PbSe$_{2}$O$_{5}$ (P2$_{1}$/c, No. 14), T/K = 300
functional: r2SCAN meta-GGA
100 × F$_{cubic}$/F$_{harmonic}$ at classical thermal displacements: 15
percent of heat-carrying phonon scattering due to four-phonon processes: 20
off-diagonal contribution to lattice thermal conductivity in percent: 39

hcp Co (P63/mmc)
functional: PBEsol+SOC
N(E) within ~0.4 eV of E$_{F}$: 1.005 states/eV per atom
largest single-site spin moment (m$_{max}$): 1.570 Bohr magnetons
max. abs. orbital moment on a single atom: 0.071 Bohr magnetons
lab value: ordered moment = 1.71 μB (powder, for Co)

TiPd$_{12}$Cu$_{3}$ (P4/mmm, No. 123)
functional: r2SCAN meta-GGA
interband part of Im ε(ω) at a photon energy of 0.5 eV: 101
interband part of Im ε(ω) at a photon energy of 0.75 eV: 102
interband part of Im ε(ω) at a photon energy of 1 eV: 54
interband part of Im ε(ω) at a photon energy of 1.25 eV: 38
interband part of Im ε(ω) at a photon energy of 1.5 eV: 31
interband part of Im ε(ω) at a photon energy of 2 eV: 21

Ti$_{3}$B$_{4}$ (Immm, No. 71)
functional: r2SCAN meta-GGA
ρ$_{a}$(300 K): 8.4 μΩ-cm
b-axis resistivity at 300 K: 17 μΩ-cm
c-axis resistivity at 300 K: 19 μΩ-cm

SrCaO2 (I41/amd), Sr vacancy
functional: HSE06 hybrid DFT
remark: further charges may be stable
charge-state transition level (−/+) referenced to the VBM: 0.53 eV
charge-state transition level (−/+) under the CBM: 4.49 eV
charge-state transition level (2−/−) referenced to the VBM: 0.99 eV
charge-state transition level (2−/−) under the CBM: 4.02 eV

ZnIn2SnO6 (R3)
functional: an optimally tuned hybrid with spin-orbit coupling
theoretical band gap E$_{g}$: 3.47 eV

amorphous Al$_{0.54}$Si$_{0.46}$O$_{1.39}$N$_{0.226}$
functional: r²SCAN with HSE06's shift
remark: a learned potential made the glass
theoretical Tauc gap: 5.683 eV
real part of the refractive index at 633 nm: 1.645

Pa$_{2}$O$_{5}$ (C2/c, No. 15)
functional: r2SCAN meta-GGA
per-atom electron population of the occupied Pa(6d) states: 1.5
mean energy of the filled protactinium 6d states measured from the valence band edge: -3.16 eV
per-atom electron population of the occupied Pa(5f) states: 1.5
mean energy of the filled protactinium 5f states measured from the valence band edge: -1.90 eV
per-atom electron population of the occupied O(2p) states: 4.5
mean energy of the filled oxygen 2p states measured from the valence band edge: -2.25 eV

Im-3m Nb(100) on Cmce KO(010), fit 4
functional: r²SCAN+rVV10 with HSE06 band edges
remark: this method failed a lab check: a barrier's change between two metals on one substrate
φ$_{Bn}$: 2.07 eV
φ$_{Bp}$: 2.17 eV

lonsdaleite Si, T/K = 600
functional: r2SCAN meta-GGA
intragranular κ$_{lat}$ along the a axis (grain size 100 nm): 26 W m-1 K-1
single-grain lattice thermal conductivity κ$_{l}$ (b axis, 100 nm grain): 26 W m-1 K-1
intragranular κ$_{lat}$ along the c axis (grain size 100 nm): 22 W m-1 K-1

Ag$_{3}$MoBr$_{6}$Cl$_{2}$ (C2/m, No. 12)
functional: r²SCAN+U+rVV10
V$_{zz}$(Mo): 0.75 ×10²¹ V/m²
EFG asymmetry parameter η at the Mo site: 0.51
size of the Mo NMR quadrupolar coupling C$_{Q}$: 0.398 MHz
highest pure quadrupole resonance frequency of molybdenum: 0.114 MHz
V$_{zz}$(Cl): -15.9 ×10²¹ V/m²
EFG asymmetry parameter η at the Cl site: 0.57

SrPd$_{2}$GaSb (P4/nmm, No. 129)
functional: r2SCAN meta-GGA
(ρλ)_max (worst transport axis): 18.1 ×10⁻¹⁶ Ω m²

BaScLiSSe$_{2}$ (Cmcm, No. 63), -1% equibiaxial strain in (100)
functional: r2SCAN meta-GGA
frequency of the lowest Γ-point optical mode (negative values denote imaginary frequencies): 66.64 cm-1
mean clamped-ion dielectric constant: 6.300
polarization-averaged long-wavelength refractive index: 2.510

Hf$_{3}$CP (Cmcm, No. 63)
functional: r2SCAN meta-GGA
average interband ε₂ between 800 and 2500 nm: 29

MnAu3Al2 (C2/m), Mo substituting for Mn, 1 in 6
functional: r2SCAN meta-GGA
remark: not the ground state; doubtful
N(E) within ~0.4 eV of E$_{F}$: 0.305 states/eV per atom
spin polarisation near the Fermi level: -3.60 %
total spin magnetic moment of the cell: 18.6 Bohr magnetons
largest single-site spin moment (m$_{max}$): 4.054 Bohr magnetons

C$_{13}$H$_{20}$O$_{3}$ (P$\bar{1}$, No. 2)
functional: r²SCAN+rVV10 shifted to the HSE06 gap
principal refractive index at 589 nm (26° from a): 1.59
principal refractive index at 589 nm (22° from b): 1.62
refractive index (589 nm, 28° from c): 1.70

C4H10N4O2 (C2/c)
functional: HSE06 hybrid DFT
theoretical band gap E$_{g}$: 4.68 eV

NpTaO$_{4}$ (P2/c, No. 13)
functional: r²SCAN+U
convex hull distance ΔE$_{hull}$: 0.0 meV atom⁻¹
crystal density: 9.94 g/cm3

Y$_{2}$Rh$_{2}$Zn$_{3}$ (C2/m, No. 12)
functional: r2SCAN meta-GGA
real part ε$_{1}$ of the complex permittivity for 633 nm light: -4.3
optical dielectric constant (imaginary part, 633 nm): 15

MnF6 (P-1)
functional: r²SCAN+U+rVV10
convex hull distance ΔE$_{hull}$: 136 meV atom⁻¹
crystal density: 3.35 g/cm3

Ba$_{2}$AuZn$_{3}$Ge$_{4}$ (P$\bar{4}$m2, No. 115)
functional: r2SCAN meta-GGA
distance between the nearest zinc and germanium atoms: 2.60 Å
distance between the nearest gold and germanium atoms: 2.65 Å
distance between the nearest barium and germanium atoms: 3.45 Å

Sr$_{5}$PtAu (P2$_{1}$/m, No. 11)
functional: r2SCAN meta-GGA
avg. Bader vol. (Sr): 32.7 Å³
avg. Bader vol. (Pt): 54.0 Å³
avg. Bader vol. (Au): 55.9 Å³

Pr$_{2}$O$_{2}$Te (I4/mmm, No. 139), N incorporated on the Te sublattice, growth conditions giving the lowest defect formation energy
functional: r²SCAN with HSE06 band edges
E$_{form}$ at the VBM (q = 0): 2.60 eV
E$_{form}$ at the VBM (q = -1): 4.58 eV

Ni$_{3}$As$_{4}$O$_{8}$ (P$\bar{4}$2$_{1}$c, No. 114)
functional: r²SCAN+U
heat of formation: -1.15 eV/atom